MACE-MPA-0 (machine-learned potential) gives orthorhombic MnCsO$_{4}$ [Pnma, no. 62] (remark: doubtful: it relaxed to a cell whose proportions differ from the given one's by over 8%) a cell volume per atom of 20.7 Å3/atom. Experiment gives it a volume of 19.32 Å³/atom (diffraction).
r2SCAN+rVV10 gives cubic antiperovskite BiBa$_{3}$N a cell volume per atom of 33.5 Å3/atom.
r2SCAN+rVV10 predicts that WRuNbTe$_{6}$ [P-1, no. 2] has a cell volume per atom of 26.3 Å3/atom.
r2SCAN gives KCdPdF6 [Imma] a cell volume per atom of 15.4 Å3/atom.
PBEsol gives MoNb$_{7}$Ta$_{4}$ [I4/mmm, no. 139] a cell volume per atom of 17.3 Å3/atom.
r2SCAN+rVV10 predicts that PtMnSb$_{6}$ [C2/m, no. 12] has a cell volume per atom of 26.1 Å3/atom.
HSE06 predicts that ZnTi$_{3}$N [Pm-3m, no. 221] has a cell volume per atom of 13.5 Å3/atom.
r2SCAN gives CrPd5Cu4 [P4/mmm] a cell volume per atom of 13.5 Å3/atom.
r2SCAN predicts that GaZnTi$_{2}$ [P4/mmm, no. 123] has a cell volume per atom of 15.5 Å3/atom.
r2SCAN predicts that CrZrP [I4/mmm, no. 139] has a cell volume per atom of 15.5 Å3/atom.
HSE06 predicts that Ag$_{2}$CaGe$_{2}$ [I4/mmm, no. 139] (uniaxially strained by -2% along [110]) has a cell volume per atom of 20.5 Å3/atom. As measured, unstrained Ag2CaGe2 (I4/mmm) has a volume of 20.49 Å³/atom (diffraction).
r2SCAN predicts that MnBa$_{2}$TeO$_{6}$ [Fm-3m, no. 225] has a cell volume per atom of 13.9 Å3/atom. When it is measured, the volume is 13.84 Å³/atom (100 K, diffraction).
r2SCAN gives GaCu$_{2}$Sc$_{8}$ [C2/m, no. 12] a cell volume per atom of 21.0 Å3/atom.
LDA gives Pb$_{2}$Cs$_{2}$STe$_{2}$ [C2/m, no. 12] (remark: doubtful: it relaxed to a cell whose proportions differ from the given one's by over 8%) a cell volume per atom of 39.6 Å3/atom.
PBEsol+D3(BJ) gives beta-GaSe a cell volume per atom of 23.2 Å3/atom. As measured, it has a volume of 24.13 Å³/atom (diffraction).
r2SCAN+SOC predicts that VCu2Pd [I4/mmm] has a cell volume per atom of 12.7 Å3/atom.
r2SCAN gives TaTi$_{47}$Hf$_{15}$Si [Pm, no. 6] a cell volume per atom of 18.4 Å3/atom.
r2SCAN gives a random solid solution of Cu$_{2}$Cd$_{0.25}$Mn$_{0.75}$SiSe$_{4}$ [Pmn2$_{1}$, no. 31] a cell volume per atom of 21.9 Å3/atom.
PET-MAD-S 1.6 (machine-learned potential) gives Ge$_{3}$Bi$_{6}$SbAs$_{2}$ [C2/m, no. 12] a cell volume per atom of 27.8 Å3/atom.
r2SCAN gives ZnPtRhZr [I-4m2, no. 119] a cell volume per atom of 15.8 Å3/atom.
HSE12s gives NiTaSi [F-43m, no. 216] (under 15 GPa pressure) a cell volume per atom of 13.8 Å3/atom.
r2SCAN+rVV10 predicts that Pb$_{2}$SrO$_{2}$F$_{2}$ [C2/m, no. 12] has a cell volume per atom of 19.0 Å3/atom.
r2SCAN+U gives FeRbO$_{2}$ [Cc, no. 9] a cell volume per atom of 17.0 Å3/atom. Measurements on FeRbO2 (Pbca) find a volume of 16.86 Å³/atom (298 K, diffraction).
LDA predicts that Zn$_{4}$As$_{2}$IBr [I-4, no. 82] ((100) biaxial strain, ε = -1.6%) has a cell volume per atom of 24.5 Å3/atom.
vdW-DF2 gives GaIn$_{2}$Te$_{3}$ [P-3m1, no. 164] ((0001) biaxial strain, ε = -1%) a cell volume per atom of 33.9 Å3/atom.
LDA gives chalcopyrite MgGeP$_{2}$ (under 3 GPa pressure) a cell volume per atom of 20.7 Å3/atom.
r2SCANh gives LaHSe [P-6m2, no. 187] a cell volume per atom of 19.9 Å3/atom.
rigid-ion Morse (force field) gives BaCaTi2O6 [Pmm2] (+2.4% biaxial strain in the (100) plane) (remark: doubtful) a cell volume per atom of 12.4 Å3/atom.
r2SCAN+U predicts that IrMnLi$_{2}$O$_{6}$ [C2, no. 5] has a cell volume per atom of 10.5 Å3/atom.
r2SCAN+rVV10 gives CdSb$_{2}$ [P-3m1, no. 164] a cell volume per atom of 27.6 Å3/atom.
r2SCAN+rVV10 predicts that Cs$_{2}$OHI [P2$_{1}$/m, no. 11] has a cell volume per atom of 33.4 Å3/atom.
PBEsol predicts that NiTa$_{5}$ [C2/m, no. 12] has a cell volume per atom of 16.6 Å3/atom.